When Mg5Ga6 [P63/mcm] is calculated with DFT (r2SCAN), the L* (CIELAB colour) is 89, the CIELAB a* is -2, the CIELAB yellow-blue coordinate b* is 0.00 and the colour coordinate C* (CIELAB) is 2.
When BaCa2MgSi2O8 [No. 147] is calculated with a hybrid's calculation of manganese's light (HSE06 ΔSCF on r2SCAN+U's structure, scaled to measurement), the photon energy of Mn(II) emission is 1.892 eV.
We ran r2SCAN+rVV10 on Cs2Ag2SeS [No. 11] and found that its energy above hull (E_hull) is 28 meV/atom, its cohesive energy (E_coh) is 3.06 eV/atom and its density is 4.09 g/cc.
We ran DFT (r2SCAN) on EuV2O6 [No. 12] and found that its current spin polarization is 100 %.
We ran DFT (r2SCAN) on TiMnPtGa [No. 216] and found that its net spin moment is 0.0 μ_B/atom.
When PtRh2Te2 [No. 72] is calculated with DFT (r2SCAN), the minimum rhodium–tellurium bond distance d_min is 2.52 Å and the minimum Pt–Pt interatomic distance is 2.65 Å.
We ran PET-OMAD-S (machine-learned potential) on Ag_Ti in Cr3Si-type Ti3Pt (1 out of 24) and found that its energy of substitution is 1.0 eV.
When KNa2ThF8 [No. 119] is calculated with hybrid DFT (HSE06), the theoretical bandgap Eg for a single spin orientation is 9.39 eV.
We ran r2SCAN with HSE06 band edges on N on O's site in Bi7Nb3O18 [P1] (site 1a at 0.24 0.07 0.16, in the growth that favours it most) and found that its defect formation energy at mid-gap is 2.94 eV.
When Zn5Al4 [No. 139] is calculated with DFT (r2SCAN), the Zn 3d projected DOS at the Fermi level (states/eV per Zn atom) is 0.011 and the Al 3p projected DOS at the Fermi level (states/eV per Al atom) is 0.30.
When P-3m1 Ge2Sb2Te5(0001) on P63/mmc MoTe2(0001) is calculated with r2SCAN+rVV10, the interface separation energy is 0.29 J/m², the minimum interfacial distance is 3.83 Å and the interfacial dipole is -0.02 eV.
We ran DFT (r2SCAN) on Fe5Ir [Cmmm] and found that its ρλ along the worst axis is 11.9 ×10⁻¹⁶ Ω m² and its current spin polarization is 51 %.
We ran hybrid DFT (HSE06) on InAl3PSb3 [No. 160] and found that its theoretical band gap Eg is 1.2 eV.
We ran DFT (r2SCAN) on Mg2AgAu3 [No. 123] and found that its interband ε2 at 0.5 eV is 86, its interband ε2 at 0.75 eV is 40, its interband ε2 at 1 eV is 34, its interband ε2 at 1.25 eV is 25, its interband ε2 at 1.5 eV is 21 and its interband ε2 at 2 eV is 9.2.
When TiTaMn4 [No. 216] is calculated with SevenNet-0 (machine-learned potential), the volume per atom is 13 Å^3/atom.
When BaSbH [No. 160] is calculated with DFT (r2SCAN), the formation enthalpy is -0.7 eV/atom.
We ran r2SCAN+D3(BJ) on Be2Cl3I [No. 8] and found that its electron effective mass is 0.67 m_0.
When the Mössbauer signal from 193Ir nuclei in W2RuIr5 [No. 38] is calculated with DFT (r2SCAN), the mean isomer shift δ with respect to metallic iridium is 0.56 mm/s.
When La3YAg4 [No. 123] is calculated with DFT (r2SCAN), the La 5d projected DOS at the Fermi level (states/eV per La atom) is 1.13, the La 4f projected DOS at the Fermi level (states/eV per La atom) is 0.12, the Y 4d projected DOS at the Fermi level (states/eV per Y atom) is 0.83 and the Ag 4d projected DOS at the Fermi level (states/eV per Ag atom) is 0.065.
We ran DFT (r2SCAN) on Ir3Zn7 [No. 12] and found that its ρλ along the worst axis is 21.6 ×10⁻¹⁶ Ω m².
We ran DFT (r2SCAN) on HfNb2Mo3 [No. 123] (remark: metallic, and in good metals electrons carry most of the heat) and found that its Wiedemann–Franz estimate of κe at T = 300 K is 54 W m-1 K-1, its ratio of bulk to shear moduli (K/G) is 3.93, its longitudinal sound velocity is 5.02 km/s, its shear wave velocity is 2.19 km/s, its average speed of sound is 2.47 km/s, its Debye temperature (ΘD) is 286 K and its glass limit of κ_lat is 0.79 W m-1 K-1.
When hcp Ni is calculated with DFT (r2SCAN), the elastic stiffness constant C11 is 389 GPa, the elastic stiffness constant C12 is 154 GPa, the elastic stiffness constant C13 is 116 GPa, the elastic stiffness constant C33 is 384 GPa and the elastic stiffness constant C44 is 57.3 GPa.
We ran r2SCAN+rVV10 on Na3La2HoSe6 [No. 12] and found that its hole effective mass perpendicular to the ab plane is 0.78 m_0, its hole mass along the b-axis is 1.9 m_0 and its effective mass of holes in the a direction is 2.0 m_0.
We ran r2SCAN+rVV10 on R-3m Pt3Te4(0001) on C2/c Ta2O5(110) and found that its minimum interfacial distance is 2.96 Å and its interfacial dipole is -0.797 eV.
When Ta4Mo [R-3m] (+0.75% uniaxial strain along [11-20]) is calculated with EAM (force field), the volume per atom is 18 Å^3/atom.
We ran DFT (r2SCAN) on Ca3SiO [No. 74] and found that its Si-site Vzz is -0.139 ×10²¹ V/m², its (Vxx − Vyy)/Vzz at the Si site is 0.85, its O-site Vzz is 0.049 ×10²¹ V/m², its (Vxx − Vyy)/Vzz at the O site is 0.31, its O quadrupolar coupling magnitude is 0.030 MHz and its highest ν_NQR(O) is 0.009 MHz.
We ran DFT-PBEsol on Ni2CuGa4 [No. 139] and found that its elastic stiffness c33 is 172.7 GPa, its elastic stiffness c44 is 71.69 GPa, its Poisson's ratio from the Hill-averaged bulk and shear moduli is 0.348, its longitudinal sound velocity vl (polycrystalline) is 4.913 km/s, its speed of sound (shear waves, polycrystal) is 2.375 km/s and its Debye temperature from elastic wave velocities is 333.9 K.
When the BaF2(110) (Fm-3m)/CaSe(100) (Fm-3m) interface, lattice match 2 is calculated with r2SCAN+rVV10, the interface separation energy is 0.547 J/m², the minimum interfacial distance is 2.20 Å and the interfacial dipole is -1.63 eV.
We ran HSE06+SOC on InAs1−xPx (x = 0.75)/InxGa1−xP (x = 0.9375) on a (001) InP substrate and found that its ΔEc (In0.9375Ga0.0625P relative to InAs0.25P0.75) is 0.116 eV, its ΔEv (InAs0.25P0.75 relative to In0.9375Ga0.0625P) is 0.156 eV, its theoretical band gap Eg of InAs0.25P0.75 is 1.09 eV and its theoretical band gap Eg of In0.9375Ga0.0625P is 1.36 eV.
When Rb2ThAu6 [P-62m] is calculated with r2SCAN+rVV10, the volume per atom is 29 Å^3/atom.
When Rb2Cu2PuS4 [C2/m] is calculated with DFT (r2SCAN), the hole mass along the b-axis is 0.99 m_0 and the effective mass of holes in the a direction is 4.5 m_0.
We ran r2SCAN shifted to the HSE06 gap on calcite-type ScBO3 [No. 167] and found that its E_onset (direct absorption, α = 1/μm) is 6.33 eV, its theoretical E_onset − Eg is 0.03 eV, its E_onset (direct absorption, α = 10/μm) is 6.79 eV, its direct-transition absorption coefficient α(589 nm) is 0.00 per μm and its ideal solar conversion efficiency of a 0.5 micron thick PV cell without phonon-assisted absorption is 0.0 %.